Computed values

compound	symmetry	case	method	volume [Å³/atom]	experimental value
YbRh2	Fd-3m	-	r2SCAN	17.3	volume 17.10 Å³/atom (diffraction)
ZnHfN2	I-42d	-	r2SCAN	13.4	-
NiPt2Cu5	Pbam	-	r2SCAN	12.4	-
SrIr2B2	Fddd	-	PBEsol	15.1	volume 15.19 Å³/atom (diffraction)
AgTiSnS4	Imma	-1% [001] uniaxial strain	r2SCAN	21.3	-
K2Li2SeTe	P4mm	-	PBEsol	26.3	-
KClO3 phase II	R3m	-	r2SCAN	16.2	KClO3 (P21/m): volume 17.05 Å³/atom (diffraction)
MgLa2O4	Cmce	-	PBEsol	13.5	-
PtNi4	I4/m	biaxially strained by +2.4% in the (001) plane	MEAM (force field)	12.0	-
RbCuMnTe2	F222	-	PET-OMat-S (machine-learned potential)	29.9	-
platinum(IV) selenide	Pnma	-	r2SCAN	21.6	PtSe2 (P-3m1): volume 20.18 Å³/atom (diffraction)
GaAl4N5	I4/m	-	r2SCAN+D4	8.4	-
C13H15ClN4O3	P1	-	r2SCAN+rVV10	9.6	-
C16H13N3	P-1	-	r2SCAN+rVV10	9.1	-
NbPd2	Immm	pressurized to 3 GPa	HSE06	15.2	-
KTlZn2(BO3)2	P-1	-	r2SCAN	15.1	-
molybdenum(IV) oxide	Pnma	-	r2SCAN	10.8	MoO2 (P21/c): volume 10.96 Å³/atom (diffraction)
Rb2TlCO3F	P21/m	-	SG4	19.3	-
Y2CoPd3	R-3m	-	r2SCAN	18.0	-
CdHgSeTe	P3m1	-	PET-OMat-S (machine-learned potential)	33.5	-
Zr3Ni4Bi4	P-43m	-	r2SCAN	21.5	-
LaMnF5	C2/c	-	r2SCAN+U	17.3	-
SrScO(BO3)	Pnma	-	r2SCAN	12.5	-
TaV2Mo2Si10	I4/mmm	-	r2SCAN	13.3	-